r²SCAN predicts that MgTi2O2(PO4)2 (P21/c) has a Cv(50 K) of 22 J/(mol K), a Cv(100 K) of 84 J/(mol K), a Cv(200 K) of 184 J/(mol K), a Cv(298 K) of 244 J/(mol K), a Cv(600 K) of 324 J/(mol K) and a Cv(1000 K) of 354 J/(mol K).
r²SCAN predicts that Pb2WO5 (C2/m, No. 12) has a Cv(50 K) of 64.0 J/(mol K), a Cv(100 K) of 100.8 J/(mol K), a Cv(200 K) of 141.6 J/(mol K), a Cv(298 K) of 161.6 J/(mol K), a Cv(600 K) of 186.4 J/(mol K) and a Cv(1000 K) of 194.4 J/(mol K).
r²SCAN gives LiGdSe2 (R-3m, No. 166) a Cv(50 K) of 36.8 J/(mol K), a Cv(100 K) of 72.8 J/(mol K), a Cv(200 K) of 91.6 J/(mol K), a Cv(298 K) of 96.0 J/(mol K), a Cv(600 K) of 98.8 J/(mol K) and a Cv(1000 K) of 99.6 J/(mol K).
r2SCAN+rVV10 predicts that Ba6SbP3 (P21/m, No. 11) has a Cv(50 K) of 131 J/(mol K), a Cv(100 K) of 199 J/(mol K), a Cv(200 K) of 234 J/(mol K), a Cv(298 K) of 242 J/(mol K), a Cv(600 K) of 248 J/(mol K) and a Cv(1000 K) of 249 J/(mol K).
r²SCAN gives FeGa2Se4 (P-42m) a Cv(50 K) of 56.7 J/(mol K), a Cv(100 K) of 112.7 J/(mol K), a Cv(200 K) of 153.3 J/(mol K), a Cv(298 K) of 164.5 J/(mol K), a Cv(600 K) of 172.2 J/(mol K) and a Cv(1000 K) of 173.6 J/(mol K).
r2SCAN+rVV10 gives NH4Al(CO3)(OH)2 (Pnma, No. 62) a Cv(50 K) of 17 J/(mol K), a Cv(100 K) of 52 J/(mol K), a Cv(200 K) of 113 J/(mol K), a Cv(298 K) of 157 J/(mol K), a Cv(600 K) of 231 J/(mol K) and a Cv(1000 K) of 277 J/(mol K).
r2SCAN+rVV10 predicts that Y2ScIn3Se6 (C2/m) has a Cv(50 K) of 144 J/(mol K), a Cv(100 K) of 234 J/(mol K), a Cv(200 K) of 280 J/(mol K), a Cv(298 K) of 290 J/(mol K), a Cv(600 K) of 296 J/(mol K) and a Cv(1000 K) of 299 J/(mol K).
r²SCAN gives Sc4Ge2O (I4/mmm, No. 139) a Cv(50 K) of 39.9 J/(mol K), a Cv(100 K) of 98.7 J/(mol K), a Cv(200 K) of 142.1 J/(mol K), a Cv(298 K) of 157.5 J/(mol K), a Cv(600 K) of 169.4 J/(mol K) and a Cv(1000 K) of 172.9 J/(mol K).
r2SCAN+U predicts that SrFe2O4 (P21/m, No. 11) has a Cv(50 K) of 16.1 J/(mol K), a Cv(100 K) of 54.6 J/(mol K), a Cv(200 K) of 112.7 J/(mol K), a Cv(298 K) of 140.0 J/(mol K), a Cv(600 K) of 164.5 J/(mol K) and a Cv(1000 K) of 170.8 J/(mol K).
r²SCAN gives ScWN3 (R3c) a Cv(50 K) of 12.0 J/(mol K), a Cv(100 K) of 35.0 J/(mol K), a Cv(200 K) of 71.0 J/(mol K), a Cv(298 K) of 91.0 J/(mol K), a Cv(600 K) of 113.5 J/(mol K) and a Cv(1000 K) of 120.5 J/(mol K).
r2SCAN+rVV10 gives C4H8Cl2NpO3 (C2/c, No. 15) a Cv(50 K) of 59 J/(mol K), a Cv(100 K) of 113 J/(mol K), a Cv(200 K) of 164 J/(mol K), a Cv(298 K) of 200 J/(mol K), a Cv(600 K) of 293 J/(mol K) and a Cv(1000 K) of 356 J/(mol K).
r²SCAN gives YMgO(BO3) (Pnma, No. 62) a Cv(50 K) of 15.4 J/(mol K), a Cv(100 K) of 46.9 J/(mol K), a Cv(200 K) of 92.4 J/(mol K), a Cv(298 K) of 118.3 J/(mol K), a Cv(600 K) of 152.6 J/(mol K) and a Cv(1000 K) of 165.9 J/(mol K).
r²SCAN gives V2O5 (Cc, No. 9) a Cv(50 K) of 21.7 J/(mol K), a Cv(100 K) of 53.9 J/(mol K), a Cv(200 K) of 100.1 J/(mol K), a Cv(298 K) of 125.3 J/(mol K), a Cv(600 K) of 156.8 J/(mol K) and a Cv(1000 K) of 167.3 J/(mol K). In the lab, V2O5 (Pmmn) shows a heat capacity of 127.7 J/(mol K) (298.15 K, evaluated compilation).
r2SCAN+rVV10 gives Hg2GeSiAs4 (I-4, No. 82) a Cv(50 K) of 72.8 J/(mol K), a Cv(100 K) of 126.4 J/(mol K), a Cv(200 K) of 172.0 J/(mol K), a Cv(298 K) of 185.6 J/(mol K), a Cv(600 K) of 196.0 J/(mol K) and a Cv(1000 K) of 198.4 J/(mol K).
r2SCAN+rVV10 predicts that Ca2MgBi2 (Cmc21) has a Cv(50 K) of 54.5 J/(mol K), a Cv(100 K) of 92.0 J/(mol K), a Cv(200 K) of 114.0 J/(mol K), a Cv(298 K) of 119.5 J/(mol K), a Cv(600 K) of 123.5 J/(mol K) and a Cv(1000 K) of 124.5 J/(mol K).
r²SCAN gives Ca6InO8 (Fm-3m, No. 225) a Cv(50 K) of 32 J/(mol K), a Cv(100 K) of 126 J/(mol K), a Cv(200 K) of 262 J/(mol K), a Cv(298 K) of 316 J/(mol K), a Cv(600 K) of 358 J/(mol K) and a Cv(1000 K) of 369 J/(mol K).
r²SCAN gives Zn3InGaO6 (R3m, No. 160) a Cv(50 K) of 34 J/(mol K), a Cv(100 K) of 90 J/(mol K), a Cv(200 K) of 173 J/(mol K), a Cv(298 K) of 216 J/(mol K), a Cv(600 K) of 256 J/(mol K) and a Cv(1000 K) of 267 J/(mol K).
r2SCAN+U gives La2TiVO6 (P21/c) a Cv(50 K) of 32 J/(mol K), a Cv(100 K) of 85 J/(mol K), a Cv(200 K) of 163 J/(mol K), a Cv(298 K) of 200 J/(mol K), a Cv(600 K) of 235 J/(mol K) and a Cv(1000 K) of 244 J/(mol K).
r²SCAN predicts that EuVO4 (I41/amd, No. 141) has a Cv(50 K) of 20.4 J/(mol K), a Cv(100 K) of 54.0 J/(mol K), a Cv(200 K) of 93.0 J/(mol K), a Cv(298 K) of 112.8 J/(mol K), a Cv(600 K) of 136.8 J/(mol K) and a Cv(1000 K) of 144.6 J/(mol K).
r²SCAN gives Ti4CoBi2 (I4/mcm, No. 140) a Cv(50 K) of 55.3 J/(mol K), a Cv(100 K) of 114.8 J/(mol K), a Cv(200 K) of 154.7 J/(mol K), a Cv(298 K) of 165.2 J/(mol K), a Cv(600 K) of 172.2 J/(mol K) and a Cv(1000 K) of 173.6 J/(mol K).
r2SCAN+U predicts that Cu2CoF6 (Cc) has a Cv(50 K) of 41.4 J/(mol K), a Cv(100 K) of 97.2 J/(mol K), a Cv(200 K) of 162.9 J/(mol K), a Cv(298 K) of 190.8 J/(mol K), a Cv(600 K) of 215.1 J/(mol K) and a Cv(1000 K) of 220.5 J/(mol K).
r2SCAN+rVV10 gives C2H5LiS (P21/c) a Cv(50 K) of 22.5 J/(mol K), a Cv(100 K) of 47.7 J/(mol K), a Cv(200 K) of 79.2 J/(mol K), a Cv(298 K) of 101.7 J/(mol K), a Cv(600 K) of 145.8 J/(mol K) and a Cv(1000 K) of 176.4 J/(mol K).
r2SCAN+U predicts that SrMn4O8 (C2/m) has a Cv(50 K) of 29 J/(mol K), a Cv(100 K) of 78 J/(mol K), a Cv(200 K) of 178 J/(mol K), a Cv(298 K) of 238 J/(mol K), a Cv(600 K) of 298 J/(mol K) and a Cv(1000 K) of 315 J/(mol K).
r²SCAN gives wadeite-type Rb2SnSi3O9 a Cv(50 K) of 58 J/(mol K), a Cv(100 K) of 122 J/(mol K), a Cv(200 K) of 206 J/(mol K), a Cv(298 K) of 256 J/(mol K), a Cv(600 K) of 328 J/(mol K) and a Cv(1000 K) of 356 J/(mol K).
r2SCAN+rVV10 predicts that Ca4MgSe5 (R-3m, No. 166) has a Cv(50 K) of 71 J/(mol K), a Cv(100 K) of 165 J/(mol K), a Cv(200 K) of 223 J/(mol K), a Cv(298 K) of 237 J/(mol K), a Cv(600 K) of 246 J/(mol K) and a Cv(1000 K) of 248 J/(mol K).
r2SCAN+U predicts that FeTiSbO6 (P42nm) has a Cv(50 K) of 14.4 J/(mol K), a Cv(100 K) of 54.9 J/(mol K), a Cv(200 K) of 125.1 J/(mol K), a Cv(298 K) of 164.7 J/(mol K), a Cv(600 K) of 206.1 J/(mol K) and a Cv(1000 K) of 217.8 J/(mol K).
r2SCAN+rVV10 gives AlSiSe3 (P-31m, No. 162) a Cv(50 K) of 30.5 J/(mol K), a Cv(100 K) of 68.0 J/(mol K), a Cv(200 K) of 100.0 J/(mol K), a Cv(298 K) of 111.5 J/(mol K), a Cv(600 K) of 121.0 J/(mol K) and a Cv(1000 K) of 123.5 J/(mol K).
r²SCAN gives SrPt2O6 (P-31m) a Cv(50 K) of 35.1 J/(mol K), a Cv(100 K) of 75.6 J/(mol K), a Cv(200 K) of 135.0 J/(mol K), a Cv(298 K) of 171.0 J/(mol K), a Cv(600 K) of 207.9 J/(mol K) and a Cv(1000 K) of 217.8 J/(mol K).
r²SCAN gives Ca3Ga2N4 (C2/m, No. 12) a Cv(50 K) of 20.7 J/(mol K), a Cv(100 K) of 72.9 J/(mol K), a Cv(200 K) of 146.7 J/(mol K), a Cv(298 K) of 180.0 J/(mol K), a Cv(600 K) of 211.5 J/(mol K) and a Cv(1000 K) of 219.6 J/(mol K).
r²SCAN predicts that Hf3Ge2 (P4/mbm, No. 127) has a Cv(50 K) of 40.0 J/(mol K), a Cv(100 K) of 85.0 J/(mol K), a Cv(200 K) of 112.0 J/(mol K), a Cv(298 K) of 119.0 J/(mol K), a Cv(600 K) of 123.0 J/(mol K) and a Cv(1000 K) of 124.0 J/(mol K).
r²SCAN gives Er3NiAl3Ge2 (P-62m) a Cv(50 K) of 58.5 J/(mol K), a Cv(100 K) of 137.7 J/(mol K), a Cv(200 K) of 194.4 J/(mol K), a Cv(298 K) of 209.7 J/(mol K), a Cv(600 K) of 220.5 J/(mol K) and a Cv(1000 K) of 223.2 J/(mol K).
r²SCAN predicts that Ga4SnO8 (C2/m, No. 12) has a Cv(50 K) of 27 J/(mol K), a Cv(100 K) of 90 J/(mol K), a Cv(200 K) of 183 J/(mol K), a Cv(298 K) of 238 J/(mol K), a Cv(600 K) of 296 J/(mol K) and a Cv(1000 K) of 313 J/(mol K).